DFT results

TaAs(101) [I4_1md]/CsICl2(11-20) [R-3m] interface by r²SCAN+rVV10 (remark: this method failed a lab check: work of separation) -> work of separation 1.35 J/m²
FeCuAl (P4/nmm) by DFT (r2SCAN) -> elongation of the Wulff shape 1.02, flatness of the equilibrium crystal habit 1, Wulff area ratio A_{hkl}/A_total for the dominant form 33 %, weighted surface energy γ̄ (Wulff shape) 1.813 J/m², ΔE_f (5 nm particle) -0.026 eV per atom, sphericity of the Wulff shape 0.94
PuS2O8 (R3) by r²SCAN+U -> absolute difference between majority- and minority-spin VBM energies 0.20 eV, energy of the other spin channel's band edge above the conduction band minimum 1.00 eV
non-crystalline SnO2-Ga2O3-In2O3 (15.6 mol% Ga2O3 and 14.3 mol% In2O3, balance SnO2) by r²SCAN+rVV10 (remark: a learned potential made the glass) -> mass density 6.376 g/cm3, Young's modulus 121.067 GPa, cation coordination number (mean) 5.543, average distance between bonded atoms 2.052 angstrom, E_form -1.810 eV per atom
CoCrAs2 (P-3m1) by DFT (r2SCAN) -> volume 15.1 Å3/atom
Na8Ga2O7 (P21/c), interstitial Ga, in the growth that favours it most by r²SCAN with HSE06 band edges -> formation energy (charge +3, Fermi level at VBM) -5.39 eV, formation energy (charge +1, Fermi level at VBM) -0.26 eV, formation energy (charge 0, Fermi level at VBM) 3.64 eV
VPrO3 (Pm-3m) by PBEsol+U+SOC -> density of electronic states g(E) within roughly 0.4 eV on either side of the Fermi level 0.576 states/eV per atom, largest local spin magnetic moment μ_spin 1.912 μ_B, maximum magnitude of the site-projected orbital moment 0.601 μ_B; vs lab value: VPrO3 (P21/c): ordered moment = 1.62 μB (single crystal, for Pr, 10 K, single-crystal neutron diffraction)
Al2SrSiO6 (C2/c) by DFT (r2SCAN) -> α_e 2.84, electron polaron binding energy 159 meV, effective mass of the electron polaron 0.82 m_0, hole Fröhlich coupling constant 6.81, mean energy of the longitudinal polar phonons 54 meV
BiPO4 (I4_1/amd) by DFT (r2SCAN) -> energy above the ground-state hull 31 meV/atom, crystal binding energy relative to isolated atoms 4.90 eV per atom, ρ 6.43 g/cm3, energy of formation including the spin-orbit interaction -1.958 eV per atom; vs lab value: BiPO4 (P21/m): density = 6.323 g/cm³; BiPO4 (monoclinic, P21/c): formation enthalpy = -1173 kJ/mol, or -2.026 eV/atom
PuNp3K4Se8 (R-3m) by r²SCAN+rVV10 -> K 3p orbital occupancy per atom 6.0, potassium 3p band centre (filled states only, valence band top at zero) -14.49 eV, Np 6d orbital occupancy per atom 1.9, Np 5f orbital occupancy per atom 4.2, neptunium 5f band centre (filled states only, valence band top at zero) -0.72 eV, Pu 6d orbital occupancy per atom 2.0
theta-Al2O3 (C2/m), hafnium-for-aluminum substitution adjacent to a hafnium-for-aluminum substitution (Hf(Al)–Hf(Al)) by hybrid DFT (HSE06) -> charge-state transition level (2+/+) referenced to the VBM 4.73 eV, charge-state transition level (2+/+) under the CBM 1.84 eV, charge-state transition level (+/0) referenced to the VBM 5.22 eV, charge-state transition level (+/0) under the CBM 1.34 eV
Mg4Te3S (Pmm2) by AFQMC on cohesion (against r²SCAN) -> AFQMC correction to E_coh 0.02 eV per atom